According to r²SCAN, TaMn2 in Fd-3m has a plasma frequency of 2.41 eV, a rms Fermi velocity of 1.90 ×10⁵ m/s and a resistivity times mean free path of 16.7 ×10⁻¹⁶ Ω m². According to r2SCAN+rVV10, Cs2Mo3As3 in P-6m2 has a plasma frequency of 1.51 eV, a rms Fermi velocity of 2.64 ×10⁵ m/s, a resistivity times mean free path of 65.2 ×10⁻¹⁶ Ω m², a lowest plasma frequency of 0.61 eV, a highest plasma frequency of 2.47 eV and a resistivity times mean free path along best axis of 27.6 ×10⁻¹⁶ Ω m². At the r²SCAN level, MnCo5 in C2/m shows a plasma frequency of 6.12 eV, a rms Fermi velocity of 4.53 ×10⁵ m/s, a resistivity times mean free path of 8.02 ×10⁻¹⁶ Ω m², a lowest plasma frequency of 5.99 eV, a highest plasma frequency of 6.23 eV and a resistivity times mean free path along best axis of 7.04 ×10⁻¹⁶ Ω m². According to r²SCAN, BaAg3Au in I4mm has a plasma frequency of 4.50 eV, a rms Fermi velocity of 8.04 ×10⁵ m/s, a resistivity times mean free path of 20.5 ×10⁻¹⁶ Ω m², a lowest plasma frequency of 4.12 eV, a highest plasma frequency of 4.68 eV and a resistivity times mean free path along best axis of 19.3 ×10⁻¹⁶ Ω m². According to r²SCAN, Ta3InC2 in P6_3/mmc has a plasma frequency of 1.82 eV, a rms Fermi velocity of 4.54 ×10⁵ m/s, a resistivity times mean free path of 71.0 ×10⁻¹⁶ Ω m², a lowest plasma frequency of 1.58 eV, a highest plasma frequency of 1.93 eV and a resistivity times mean free path along best axis of 64.9 ×10⁻¹⁶ Ω m². Experiment gives Ir (Fm-3m) a product of resistivity and mean free path of 3.8 10⁻¹⁶ Ω m² (film, 295 K, by Fuchs' model, Fuchs-Sondheimer fit of resistivity against thickness). According to r²SCAN, fcc Ir in Fm-3m has a plasma frequency of 10.85 eV, a rms Fermi velocity of 8.64 ×10⁵ m/s and a resistivity times mean free path of 3.73 ×10⁻¹⁶ Ω m². At the r²SCAN level, ScTaAl4 in F-43m shows a plasma frequency of 1.05 eV, a rms Fermi velocity of 2.99 ×10⁵ m/s and a resistivity times mean free path of 178 ×10⁻¹⁶ Ω m². At the r²SCAN level, B27 TiSi shows a plasma frequency of 2.45 eV, a rms Fermi velocity of 3.80 ×10⁵ m/s, a resistivity times mean free path of 32.0 ×10⁻¹⁶ Ω m², a lowest plasma frequency of 2.43 eV, a highest plasma frequency of 2.48 eV and a resistivity times mean free path along best axis of 30.4 ×10⁻¹⁶ Ω m².